For vanadium (V), the electron affinity is 51 kJ/mol.

For titanium (Ti), the electron affinity is 7.3 kJ/mol.

Tables give the electron affinity of thorium (Th) as 59 kJ/mol.

Calcium (Ca) has an electron affinity of 2.4 kJ/mol.

The element astatine (At) has an electron affinity of 233 kJ/mol.

The measured electron affinity of rubidium (Rb) is 47 kJ/mol.

Carbon (C)'s electron affinity is 122 kJ/mol.

What is the electron affinity of rhodium (Rh)? It is 110 kJ/mol.

What is the electron affinity of zinc (Zn)? It is zero or negative, since the atom doesn't bind an extra electron.

The electron affinity of niobium (Nb) is 89 kJ/mol.